Computed values

| crystal | symmetry | case | functional | remark | result | experiment |
|---|---|---|---|---|---|---|
| V3As2 | P4/m | - | r²SCAN | - | volume 15.1 Å³ per atom | volume 14.78 Å³/atom (diffraction) |
| Pm-3m CoGa(110)/P21/m Y2S3(10-1) Schottky contact | - | - | r2SCAN+rVV10 with HSE06 band edges | this method failed a lab check: a barrier's change between two metals on one substrate | electron barrier 1.03 eV; hole barrier 1.32 eV | - |
| Ir2AlGaTe8 | Cm | - | HSE | - | calculated band gap 0.68 eV | - |
| Au4Nb | I4/m | uniaxial [001] strain of -2.4% | TM | - | volume 17.0 Å³ per atom | - |